With r²SCAN, we obtain for Ba2CoNi4Ge4 (space group C2/m) an energy above the convex hull of 43 meV/atom, an E_coh of 4.34 eV atom⁻¹, a DOS at EF of 0.58 per eV per atom, an unrenormalized Sommerfeld coefficient γ0 of 15.1 mJ/(mol K²) and a mass per unit volume of 6.71 g/cm³.

With r²SCAN, we obtain for Ba2ZrTiO6 (space group Fm-3m) a heat capacity Cv at 50 K of 38 J/(mol K), a heat capacity Cv at 100 K of 98 J/(mol K), a heat capacity Cv at 200 K of 173 J/(mol K), a heat capacity Cv at 298 K of 206 J/(mol K), a heat capacity Cv at 600 K of 236 J/(mol K) and a heat capacity Cv at 1000 K of 245 J/(mol K).

Calculations on Ta3Co7MoAl (space group P3m1, #156) with PBEsol+DMFT yield an electronic specific heat coefficient Cel/T of 51.38 mJ/(mol K²).

Calculations on IrV2S4 (space group C2/m, #12) with r²SCAN yield an energy above the convex hull of 79 meV/atom, an E_coh of 4.99 eV atom⁻¹, a DOS at EF of 0.27 per eV per atom, an unrenormalized Sommerfeld coefficient γ0 of 4.48 mJ/(mol K²), a mass per unit volume of 6.16 g/cm³ and an energy of formation including the spin-orbit interaction of -0.952 eV atom⁻¹.

With r2SCAN+rVV10, we obtain for GeOSe (space group P21/c) a vibrational contribution to the entropy at 50 K of 14.4 J/(mol K), a vibrational contribution to the entropy at 100 K of 33.6 J/(mol K), a vibrational contribution to the entropy at 200 K of 65.1 J/(mol K), a vibrational contribution to the entropy at 298 K of 88.2 J/(mol K), a vibrational contribution to the entropy at 600 K of 135.0 J/(mol K) and a vibrational contribution to the entropy at 1000 K of 171.6 J/(mol K).

Calculations on Co2Pd5Pt5 (space group C2/m, #12) with r²SCAN yield an energy above the convex hull of 27 meV/atom, an E_coh of 4.93 eV atom⁻¹, a DOS at EF of 0.99 per eV per atom, an unrenormalized Sommerfeld coefficient γ0 of 27.8 mJ/(mol K²), a mass per unit volume of 15.41 g/cm³ and an energy of formation including the spin-orbit interaction of -0.065 eV atom⁻¹.

Calculations on amorphous Ga0.17Sb0.23Se0.6 with r2SCAN+rVV10 (remark: a learned potential made the glass) yield a vibrational entropy at 300 K of 5.03 k_B per atom and a zero-point energy per atom of 24.8 meV/atom.

With r²SCAN, we obtain for Fe4NiIr5 (space group C2/m, #12) an energy above the convex hull of 62 meV/atom, an E_coh of 6.00 eV atom⁻¹, a DOS at EF of 0.73 per eV per atom, an unrenormalized Sommerfeld coefficient γ0 of 17.1 mJ/(mol K²), a mass per unit volume of 15.65 g/cm³ and an energy of formation including the spin-orbit interaction of -0.111 eV atom⁻¹.

With r²SCAN, we obtain for cobalt arsenide (CoAs) (space group Pnma, #62) a heat capacity Cv at 50 K of 8.8 J/(mol K), a heat capacity Cv at 100 K of 27.2 J/(mol K), a heat capacity Cv at 200 K of 42.0 J/(mol K), a heat capacity Cv at 298 K of 46.0 J/(mol K), a heat capacity Cv at 600 K of 48.8 J/(mol K) and a heat capacity Cv at 1000 K of 49.6 J/(mol K).

With r²SCAN, we obtain for RhPt12Sb3 (space group P4/mmm, #123) an energy above the convex hull of 100 meV/atom, an E_coh of 5.18 eV atom⁻¹, a DOS at EF of 0.64 per eV per atom, an unrenormalized Sommerfeld coefficient γ0 of 24.2 mJ/(mol K²), a mass per unit volume of 17.85 g/cm³ and an energy of formation including the spin-orbit interaction of -0.072 eV atom⁻¹.

With PBEsol+DMFT, we obtain for Zr2MoAu (space group P4/mmm) an electronic specific heat coefficient Cel/T of 8.044 mJ/(mol K²).

With r2SCAN, harmonic, at constant volume, we obtain for NaPbF3 (space group R3c, #161) a harmonic heat capacity CV at 298 K (r2SCAN) of 114.5 J/(mol K).

Calculations on Dy2Pd2Pb (space group P4/mbm, #127) with r²SCAN (remark: 4f levels left out) yield an energy above the convex hull of 0.0 meV/atom, a DOS at EF of 0.51 per eV per atom, an unrenormalized Sommerfeld coefficient γ0 of 6.05 mJ/(mol K²), a mass per unit volume of 11.17 g/cm³ and an energy of formation including the spin-orbit interaction of -0.921 eV atom⁻¹.

When Ti4MnBi2 (I4/mcm) is measured, the Sommerfeld coefficient is 56.98 mJ/(mol K²) (above the magnetic order at 1.9 K, from 10 to 18 K, from the heat capacity, on a single crystal). Calculations on Ti4MnBi2 (space group I4/mcm, #140) with r2SCAN+DMFT at 600 K with a fixed double counting yield a magnetic-ion contribution to the states at the poorer edge of the DMFT gap (0 if there is no gap or a wide band sets it) of 0.00 % and an electronic heat capacity coefficient by DMFT of 27.58 mJ/(mol K²).

With r²SCAN, we obtain for HfTiCAs (space group P63mc, #186) an energy above the convex hull of 44 meV/atom, an E_coh of 6.41 eV atom⁻¹, a DOS at EF of 0.62 per eV per atom, an unrenormalized Sommerfeld coefficient γ0 of 5.84 mJ/(mol K²), a mass per unit volume of 8.91 g/cm³ and an energy of formation including the spin-orbit interaction of -1.031 eV atom⁻¹.

Calculations on Ta2Ru (space group P-3m1, #164) with r²SCAN yield an energy above the convex hull of 18 meV/atom, an E_coh of 7.74 eV atom⁻¹, a DOS at EF of 0.35 per eV per atom, an unrenormalized Sommerfeld coefficient γ0 of 2.46 mJ/(mol K²), a mass per unit volume of 15.7 g/cm³ and an energy of formation including the spin-orbit interaction of -0.342 eV atom⁻¹.